Calculated properties

Calculations on La2InSn2 [P4/mbm] with DFT-r2SCAN yield a mean atomic volume of 31 Å³/atom. With PET-OMAD-S+D3(BJ) (machine-learned potential), we obtain for magnesium sulfide [P6_3mc] ((0001) in-plane biaxial strain of +2.4%) a mean atomic volume of 22 Å³/atom. Experiment gives unstrained MgS (Fm-3m) a volume of 17.61 Å³/atom (diffraction). With MS2, we obtain for β′-AuZn a mean atomic volume of 15 Å³/atom. Experiment gives it a volume of 15.48 Å³/atom (diffraction). Calculations on K2MgF4 [I4/mmm] with r2SCAN+rVV10 yield a mean atomic volume of 14 Å³/atom.